Computed values

[PBEsol+DMFT] FeB4 (Pnnm): electronic heat capacity coefficient γ = 5.040 mJ/(mol K²) [observed: Sommerfeld coefficient = 10.2 mJ/(mol K²) (from the specific heat)]
[r2SCAN+rVV10] tetragonal La2CaTe2 (P4/mbm): energy above hull = 103 meV/atom, cohesive energy = 4.55 eV/atom, states at Fermi level = 0.82 per eV per atom, unenhanced Sommerfeld coefficient = 9.65 mJ/(mol K²), density = 5.93 g/cm³, formation energy with spin-orbit coupling = -1.404 eV/atom